Computed values

| crystal | space group | system | method | remark | result | observed |
|---|---|---|---|---|---|---|
| 4H-SiC crystal grown in hydrogen (10^0 bar, 1925 °C, anion share 1) with Be incorporated at 10^19.5 cm⁻³ | - | - | VASP (PBEsol) | hydrogen from H2 or its compound with the anion, whichever gives it the lower chemical potential | acceptor level measured from the valence-band edge 0.293 eV | - |
| Ni5PdSbTe2 | I4mm | - | DFT-r2SCAN | - | ΔEf -0.2 eV/atom | - |
| FeO2H | Pnnm | - | DFT-r2SCAN | - | site magnetic moment (max.) 3.85 μB; spontaneous magnetization 0.00 T; FM stabilisation energy against the most favourable competing order -256 meV per magnetic atom | FeO2H (goethite, Pnma): ordered moment 3.8 μB (for Fe), saturation magnetisation 0.0025 T (weak moment from uncompensated spins at vacancies) |
| delta-TiH2 | Fm-3m | -4.5% biaxial strain in the (001) plane | DFT-r2SCAN | - | basal-plane ρλ 16.95 10⁻¹⁶ Ω m²; ρλ along the c-axis 22.23 10⁻¹⁶ Ω m²; average in-plane stress (tensile positive) -4.389 GPa | - |
| ZrPtGe | F-43m | - | SCAN | doubtful: it includes the strain energy of another functional's geometry | ΔEf -1.3 eV/atom | - |
| C2Cs2Pd | P-3m1 | at 2 GPa | DFT-PBE | - | calculated VBM–CBM gap 1.7 eV | - |
| Fe4NbSi2 | P4_2/mnm | - | DFT-r2SCAN | - | calculated density 6.93 g/cm^3; decomposition energy (negative if stable) 111 meV per atom; E_coh per atom 5.16 eV/atom; DOS(EF) 0.70 per eV per atom | - |
| Li3Mn2RhP3 | P4/nmm | - | DFT-r2SCAN | - | site magnetic moment (max.) 3.81 μB; spontaneous magnetization 0.00 T; magnitude of the spin polarisation of the Fermi-level density of states 0.0 %; FM stabilisation energy against the most favourable competing order -533 meV per magnetic atom | - |
| CdH6IrK | R3m | - | vdW-DF3-opt2 | - | calculated density 5.06 g/cm^3; decomposition energy (negative if stable) -13 meV per atom | - |
| AlMoNiW | F-43m | - | EAM (force field) | - | volume 15 Å^3/atom | - |
| c-BN | - | - | DFT (LDA) | - | volume 6 Å^3/atom | volume 5.91 Å³/atom (diffraction) |
| BrKO3 | R3m | - | PBEsol+D3(BJ) | - | electron effective mass 0.56 m_0 | - |
| antifluorite Li2Se | Fm-3m | - | DFT-PBEsol | without LO-TO splitting | highest optical phonon frequency at Γ 352 cm⁻¹ | - |
| MgSe | P4_332 | - | r²SCAN+rVV10 | - | ΔEf -1.0 eV/atom | MgSe (Fm-3m): formation enthalpy -293 kJ/mol (powder, tabulated experimental enthalpy) |
| BIrLi | Fddd | - | DFT-r2SCAN | - | calculated density 9.57 g/cm^3; decomposition energy (negative if stable) 71 meV per atom; E_coh per atom 5.47 eV/atom; DOS(EF) 0.08 per eV per atom | - |
| Pt2STe | - | sheet, two layers, parallel, S over Te | PBE+D3(BJ) | - | near-Fermi-level density of states (DOS, window half-width ≈ 0.2 eV) 0.533 states/eV per atom; interlayer binding energy Eb of the two sheets 0.575 J m-2 | - |
| KSbSr | F-43m | - | DFT-r2SCAN | - | ΔEf -0.9 eV/atom | - |
| P2S3Se3Zn2(0001) surface | R-3 | against: water | r²SCAN+rVV10 | - | surface semi-local DFT ionization potential (IP) 6.01 eV; depth of the conduction band minimum below the vacuum level in semilocal DFT 4.09 eV | - |
| NpTc2 | I4_1/amd | - | DFT-r2SCAN | the magnetic order is undecided | site magnetic moment (max.) 3.16 μB; spontaneous magnetization 0.63 T; magnitude of the spin polarisation of the Fermi-level density of states 51 %; FM stabilisation energy against the most favourable competing order 4 meV per magnetic atom | - |
| O2TeTh2 | I4/mmm | - | DFT-PBEsol | - | ΔEf -2.7 eV/atom | - |
| calcite-type BInO3 | R-3c | N_O defect, 16.7% N | DFT-r2SCAN | doubtful | maximum site-projected spin moment 0.604 μB | - |
| Ti2AlB2 | P63/mmc | - | DFT-r2SCAN | - | electrical resistivity of a square nanowire 8 nm wide at 300 K (r2SCAN) 22.6 μΩ·cm | - |
| Na4NiOF4 | R-3m | - | r²SCAN+U | - | spontaneous magnetization 0.00 T; FM stabilisation energy against the most favourable competing order -19 meV per magnetic atom | - |
| anti-CdI2-type CTa2 | - | at 6 GPa | rev-vdW-DF2 | without LO-TO splitting | highest optical phonon frequency at Γ 671 cm⁻¹ | - |
| L12 Rh3Ti | - | - | DFT-PBEsol | - | calculated density 10.80 g/cm^3; mean nearest-neighbour (NN) spacing 2.686 Å; unit-cell edge length a 3.799 Å; mean bond length between the Ti site and its 12 nearest neighbours 2.686 Å | density 10.51 g/cm³, a = 3.845 Å (AuCu3 type) |
| beta-N3Na | - | at 1.5 GPa | DFT-PBEsol | - | calculated VBM–CBM gap 3.9 eV | - |
| Pd5Se6Tl2 | P-3m1 | - | DFT-r2SCAN | - | calculated density 8.41 g/cm^3; decomposition energy (negative if stable) 32 meV per atom; E_coh per atom 3.46 eV/atom; DOS(EF) 0.19 per eV per atom | - |
| B2CrO6Ti | R-3 | - | r²SCAN+U | - | calculated density 3.98 g/cm^3 | - |
| Cl4Cs2H2Si | I4/mmm | start: r²SCAN | G0W0 from r²SCAN | - | minimum direct gap from r²SCAN-based G₀W₀ 7.55 eV; Eg,dir − Eg (G0W0 on r2SCAN) 0.08 eV | - |
| LaTe3Y(100) surface | Fddd | - | r²SCAN+rVV10 | - | surface energy γ 0.5 J m-2 | - |
| Cu2F2O | Ibam | - | DFT-r2SCAN | - | site magnetic moment (max.) 0.63 μB; spontaneous magnetization 0.00 T; FM stabilisation energy against the most favourable competing order -48 meV per magnetic atom | - |
| CdZnS2 | R3m | - | PET-MAD-S 1.6 (machine-learned potential) | - | lowest ω_opt(Γ) (< 0 if imaginary) 52.94 cm⁻¹ | - |